NaAgCdS2 in P3m1 | r²SCAN+rVV10 | magnetization M 0.0 μB/atom
trigonal Ce2AgAuSi2 in P3m1 | PBEsol+SOC | magnetization M 0.3 μB/atom
triclinic InPuSn2Br8 in P-1 | r²SCAN+U | magnetization M 0.4 μB/atom
rhombohedral Rb3Mo2N5 in R-3c | HSE06 | magnetization M 0.0 μB/atom
triclinic RhSb7Te16F48 in P1 | r²SCAN+rVV10 | magnetization M 0.0 μB/atom
Ho3CrC3 in Cmcm | r2SCAN (remark: 4f moments left out) | magnetization M 0.1 μB/atom
orthorhombic MgNiO2 in Pmmm, uniaxially strained by -3% along [001] | mBJ | magnetization M 0.0 μB/atom
triclinic AgAuBr2F3 in P-1 | r2SCAN | magnetization M 0.0 μB/atom
L10 CoPt | mBEEF | magnetization M 1.2 μB/atom; vs experiment: net moment 1.2 μB/atom
ScNbO4 in C2/m | PBEsol | magnetization M 0.0 μB/atom
tetragonal Co4NiPt5 in P4/mmm | r2SCAN | magnetization M 1.1 μB/atom
orthorhombic ordered Ti3In0.25Ga0.75 in Pmmm | r2SCAN | magnetization M 0.0 μB/atom
TiCrAl6 in P4/mmm | r2SCAN | magnetization M 0.0 μB/atom
monoclinic YNi2C2 in Pm | r2SCAN | magnetization M 0.0 μB/atom
RbAg2MnBr6 in P1 | r²SCAN+U+rVV10 | magnetization M 0.5 μB/atom
triclinic Tl2Cu3(SeO3)6 in P-1 | r²SCAN+U | magnetization M 0.0 μB/atom
WCrMn2Fe2Al2 in P-4m2 | r2SCAN | magnetization M 0.0 μB/atom
tetragonal TiCo4Al3 in I4/mmm | r2SCAN | magnetization M 0.0 μB/atom
monoclinic LiLa2MoO6 in P21/c | r²SCAN+U | magnetization M 0.1 μB/atom
tetragonal Co3Ni in P4/mmm | r2SCAN | magnetization M 1.6 μB/atom
cubic ZnNiCr4S8 in F-43m | r2SCAN | magnetization M 0.7 μB/atom
monoclinic CaIrO4 in P21 | r2SCAN | magnetization M 0.0 μB/atom
rhombohedral W4Mo3Te6S8 in R3 | r²SCAN+rVV10 | magnetization M 0.0 μB/atom
orthorhombic V3F10 in Pmma | r²SCAN+U | magnetization M 0.4 μB/atom
tetragonal BaAg2U2S7 in I4/mmm | r²SCAN+rVV10 | magnetization M 0.0 μB/atom
CeMgAu in P-62m | r2SCAN (remark: the magnetic order is undecided) | magnetization M 0.4 μB/atom
cubic Tl2TcBr6 in Fm-3m | r²SCAN+rVV10 | magnetization M 0.0 μB/atom
tetragonal Zr2BeGe2SiSe in P4/nmm | r2SCAN | magnetization M 0.0 μB/atom
6H-perovskite LiBa3Ir2O9 | r2SCAN | magnetization M 0.0 μB/atom
tetragonal Li2EuGeS4 in I-42m | r2SCAN (remark: in its own antiferromagnetic order) | magnetization M 0.0 μB/atom
KCuPu2Cl8 in P-1 | r²SCAN+rVV10 | magnetization M 0.8 μB/atom
monoclinic CaFeOTe in P21/m, under biaxial strain of +2% in the (001) plane, other dimensions fixed | PBEsol | magnetization M 0.0 μB/atom